Compound  Symmetry  Case  Functional  Remark  Result  measured
In2IrMg4Pt  P-6m2  -  hybrid DFT (HSE06)  -  elastic stiffness constant C33 139.4 GPa; elastic stiffness constant C44 23.27 GPa; Poisson's ratio (Voigt–Reuss–Hill average) 0.347; longitudinal sound velocity vl (polycrystalline) 4.162 km/s; transverse elastic wave velocity in the polycrystal 2.015 km/s; ΘD (elastic) 250.7 K  -
Cl8Li2PbTc  P-1  -  r2SCAN+rVV10  -  ΔE_hull 65 meV/atom; atomisation energy per atom 3.43 eV atom⁻¹; density ρ 3.45 g/cm3; formation energy per atom including spin-orbit coupling -1.446 eV atom⁻¹  -
La2RhSi  Amm2  -  DFT (r2SCAN)  -  shear modulus G 13.8 GPa; E 38.6 GPa; Poisson's ratio σ 0.40; density ρ 6.76 g/cm3; bulk modulus 64.2 GPa; universal elastic anisotropy (AU) 2.0  -
Br2FeI2Li  C2  +1.5% biaxial strain parallel to (001)  DFT (PBEsol)  doubtful  hole effective mass (harmonic mean over directions) 1.483 m₀  -
Zr3PtS4Te4  P2/m  -  rev-vdW-DF2  -  formation energy from the elements -0.93 eV atom⁻¹  -
InGaSSe  Pmn21  neutral Ga vacancy, 32-atom cell  DFT-LDA  -  theoretical largest Eg near the Fermi energy 0.657 eV; theoretical energy gap between occupied and unoccupied states 0.000 eV  -
LaIr2Sb2  P4/nmm  -  DFT (r2SCAN)  -  N_5d(EF) of La in states/(eV·La atom) 0.81; N_4f(EF) of La in states/(eV·La atom) 0.13; N_5d(EF) of Ir in states/(eV·Ir atom) 0.51; N_5s(EF) of Sb in states/(eV·Sb atom) 0.054; N_5p(EF) of Sb in states/(eV·Sb atom) 0.29  -
luzonite-type In0.75Ga0.25As  P-43m  -  LC-ωPBE  -  theoretical Eg (direct) 4.652 eV  In0.75Ga0.25As (alloy, F-43m): band gap = 0.57 eV (12 K, band-to-band photoluminescence peak)
AlAuFe2  I4/mmm  -  r2SCAN with spin–orbit coupling  -  spin part of the magnetisation 1.14 T  -
laurionite-type strontium hydroxide iodide  -  free carriers (electrons)  HSE06 with spin–orbit coupling  -  thermoelectric power (TEP) at room temperature with doping of 1e+18 per cubic centimetre -343 μV/K; thermoelectric power (TEP) at room temperature with doping of 1e+19 per cubic centimetre -159 μV/K; thermoelectric power (TEP) at room temperature with doping of 1e+20 per cubic centimetre -45 μV/K  -
Ag4ScF7  C2/m  -  DFT (r2SCAN)  -  conduction-band effective mass along b 0.48 m₀; electron mass 26° off the [10−1] direction 0.64 m₀; electron mass 28° off the [101] direction 0.69 m₀  -
calcium iridate  P6_322  -  DFT (r2SCAN)  -  O quadrupolar coupling magnitude 6.54 MHz; highest zero-field quadrupole resonance frequency of the O nuclei 1.96 MHz  -
SrAu2Al2  I4/mmm  -  DFT (r2SCAN)  -  N_4d(EF) of Sr in states/(eV·Sr atom) 0.56; N_5d(EF) of Au in states/(eV·Au atom) 0.12; N_3p(EF) of Al in states/(eV·Al atom) 0.58  -
As2La2O2PdZn  P-4m2  -  DFT (PBEsol)  -  frequency of the lowest Γ-point optical mode (negative values denote imaginary frequencies) 61.63 cm⁻¹  -
MgAu2O4  C2/c  neutral Au vacancy, 28-atom cell  DFT (r2SCAN)  -  total spin magnetic moment of the cell 3 μB; maximum site-projected spin moment 0.716 μB  -
AsGaSe2Y4  P2/m  -  DFT (r2SCAN)  -  absorptive part of the interband relative permittivity at 0.5 eV 22; absorptive part of the interband relative permittivity at 0.75 eV 26; absorptive part of the interband relative permittivity at 1 eV 19; absorptive part of the interband relative permittivity at 1.25 eV 14; absorptive part of the interband relative permittivity at 1.5 eV 11; absorptive part of the interband relative permittivity at 2 eV 8.2  -
Fe7Al  I4/mmm  -  r2SCAN+rVV10  -  interfacial adhesion work W_adh with Al(001) at the r²SCAN+rVV10 level 4.19 J m⁻²; adhesion-to-cohesion ratio for contact with aluminum (001) at the r²SCAN-rVV10 level 1.71  -
AlS21Si3Y9  R3  -  r2SCAN shifted to the HSE06 gap  -  long-wavelength refractive index 2.50; electronic part of the relative permittivity (εel) 6.26; n at 589 nm 2.63; static electronic birefringence 0.006; Δn at 589 nm 0.006; Abbe number 16  -
Cu2NbSi4V  P4mm  -  DFT (r2SCAN)  -  CIE 1976 lightness 79; CIELAB red-green coordinate a* -1; colour coordinate b* 5; chroma in the CIE L*a*b* colour space 5  -
Cu6K4O5  P-62c  temperature: 300  r2SCAN+U  -  c-axis lattice thermal conductivity at room temperature from the Boltzmann transport equation with r2SCAN+U 0.75 W m⁻¹ K⁻¹  -
beta-gallium oxide  -  chlorine at the oxygen position adjacent to iron at the gallium position (ClO–FeGa)  hybrid DFT (HSE06)  shallow levels aren't counted  maximum stable charge 1 e; lowest stable charge state 0 e  -
Ag3Cl2F6Nb  C2/m  -  DFT (r2SCAN)  -  electron effective mass at 2° from c* 11 m₀  -
HfBe5  P6/mmm  -  DFT (r2SCAN)  -  mean on-site interatomic force constant (IFC) for Hf 212 N/m; mean on-site interatomic force constant (IFC) for Be 150 N/m  -
Ag3Ba2In6  P-62m  -  DFT (r2SCAN)  -  B0 46 GPa  -